First-principles data

[r2SCAN] LaPd2Zn5 (Immm): real relative permittivity (n² − k²) at 633 nm = -18, ε″(633 nm) = 13
[r2SCAN+rVV10] Tl2NbO3F (I4mm): splitting of the top two valence bands = 0.51 eV
[HSE06] KMnCl2F (P4/mmm, no. 123): computed direct gap Eg^dir = 5.64 eV
[SevenNet-l3i5 (machine-learned potential)] CdZrIrNi (F-43m): lowest optical phonon frequency at Γ (imaginary shown as negative) = 95.48 cm⁻¹
[r2SCAN] Ca5Au4Mg (P4/mmm, no. 123), +2.4% uniaxial strain parallel to [001]: average transverse strain = -0.785 %
[PET-OMAD-S (machine-learned potential)] RbNa2Sc3Se6 (Cm, no. 8): volume per atom = 24.4 Å3/atom
[r2SCAN] CaGaIO6 (P-31c): effective mass of electrons = 0.60 m₀
[r2SCAN with HSE06 band edges] CuBeGaSe3 (Cm, no. 8), selenium-site fluorine, 2a position (0.49, 0, 0.73), optimal growth conditions for forming this defect (remark: further charges may be stable): formation energy at the VBM for charge state +1 = 1.54 eV, formation energy at the VBM for charge state 0 = 2.31 eV, formation energy at the VBM for charge state -1 = 2.98 eV
[r2SCAN+rVV10 with HSE06 band edges] R-3m KHoS2(10-14) on P63mc InN(10-10) (remark: 4f levels left out): VBO (KHoS2 relative to InN) = -0.13 eV, CBO (KHoS2 relative to InN) = 2.37 eV
[r2SCAN] magnesium scandium sulfide (MgSc2S4) (C2/m, no. 12): volume per atom = 19.2 Å3/atom; vs lab value: MgSc2S4 (Fd-3m): volume = 21.43 Å³/atom (diffraction)
[r2SCAN + spin-orbit coupling] KNaNdTaO5 (P4/nmm, no. 129), p-type carriers: maximum PF/τ at 300 K = 6.3 ×10¹⁰ W/(m K² s), maximum PF/τ at 600 K = 13 ×10¹⁰ W/(m K² s), maximum PF/τ at 900 K = 20 ×10¹⁰ W/(m K² s)
[a dielectric-dependent hybrid + spin-orbit coupling] LaIn0.5Sc0.5O3/LaInO3 interface grown on LaIn0.5Sc0.5O3(001): VBO (LaIn0.5Sc0.5O3 relative to LaInO3) = -0.072 eV, computed bandgap of LaIn0.5Sc0.5O3 = 6.361 eV, computed bandgap of LaInO3 = 4.839 eV
[HSE06] Sc4AsSb3 (Cmmm, no. 65), arsenic-site selenium, on 1 of 4 sublattice sites (remark: doubtful: it includes the strain energy of another functional's geometry): substitutional energy = -0.72 eV
[r2SCAN+rVV10] TeSe2(100) surface (C2/m, no. 12), top layer Se, then Te: vertical relaxation of surface selenium (negative towards the centre of the slab) = 0.01 Å
[r2SCAN] Ta2Ni3Ga (P6_3/mmc, no. 194): incompressibility = 220 GPa
[r2SCAN+rVV10] Ta2S8I (I422, no. 97): real relative permittivity (n² − k²) at 633 nm = 10, ε″(633 nm) = 2.0
[r2SCAN+U] tavorite-type basic iron sulfate: S-site Vzz = 1.00 ×10²¹ V/m², asymmetry parameter η of the S EFG tensor = 0.98, magnitude of the S quadrupole coupling constant = 1.67 MHz, frequency of the uppermost S NQR line = 0.961 MHz
[r2SCAN] CaAuIn(001) surface (Pnma, no. 62), top layer Ca, then Au: isotropic part of the surface stress tensor (positive for tension) = 0.6 N/m
[r2SCAN] SmPtSi (I4_1md, no. 109): real relative permittivity (n² − k²) at 633 nm = -4.3, ε″(633 nm) = 13
[PBEsol+DMFT at 600 K with J = 0.44 eV] SrCoN (P4_2/mmc, no. 131), j: 0.44, double counting: following, bands: pbesol, kelvin: 600: proportion of states on the magnetic ions at the poorer edge of the DMFT band gap, defined as 0 if the gap is absent or set by a broad band = 0.00 %
[r2SCAN] Ba2InO3Br (P4/nmm): volume per atom = 20.2 Å3/atom
[r2SCAN] SiTe (Cmc21): computed direct gap Eg^dir = 0.70 eV
[r2SCAN] ZrPd9Cu2 (P4/mmm, no. 123): real relative permittivity (n² − k²) at 633 nm = -5.2, ε″(633 nm) = 20
[MS2] BaCaAlAu2 (I-4m2, no. 119): density of states within about 0.2 eV of the Fermi energy = 0.632 states/eV per atom
[PBEsol] Mg2TaIn (P4/mmm) (remark: without LO-TO splitting): highest-frequency Γ mode without LO–TO splitting = 303 cm⁻¹
[HSE06] orthorhombic cadmium stannate: net magnetization = 0.00 μB per atom
[r2SCAN+rVV10 with HSE06 band edges] Ag3NbS4 (P-43m, no. 215), interstitial hydrogen: zero-phonon energy for electron capture at a centre of charge +1 = 1.29 eV, dFC (electron capture, initial charge state +1) = 0.18 eV, ⟨ħω⟩ (e⁻ capture, initial q = +1) = 51 meV, classical nonradiative multiphonon (NMP) barrier for electron capture in charge state +1 = 1.75 eV, free-to-bound emission peak (radiative electron capture, initial q = +1) = 1.11 eV, emission linewidth at 300 K for electron capture by the +1 charge state = 0.26 eV
[r2SCAN] SrPd4Al8 (I4/mmm, no. 139) (remark: metallic, and in good metals electrons carry most of the heat): Pugh's ductility index (B/G) = 1.63, compressional wave velocity = 6.19 km/s, transverse wave speed cT = 3.60 km/s, mean sound velocity vm = 3.99 km/s, Debye temperature θD = 467 K, minimum lattice contribution to the thermal conductivity = 1.1 W/mK
[r2SCAN + spin-orbit coupling] Ba2Cu2ThSe5 (C2/m, no. 12): energy separation of the spin-split valence bands = 0.00 meV, linear spin-splitting coefficient for holes = 0.00 eV Å, conduction-electron spin splitting = 0.00 meV, linear spin-splitting coefficient of the conduction band = 0.00 eV Å
[HSE12s] MnV2S2Se2 (C2/m, no. 12), parallel spins: net magnetization = 0.71 μB per atom
[r2SCAN+U] MgCrSi2O6 (P2_1/c, no. 14): net magnetization = 0.00 μB per atom
[r2SCAN shifted to the HSE06 gap] Sr4SnN4 (P-1, no. 2): n(0) = 2.39, high-frequency relative permittivity = 5.73, real part of the complex refractive index at 589 nm = 2.70, double refraction at long wavelengths = 0.085, refractive-index anisotropy at 589 nm = 0.185, energy at which direct absorption first reaches 1 per micrometre = 1.92 eV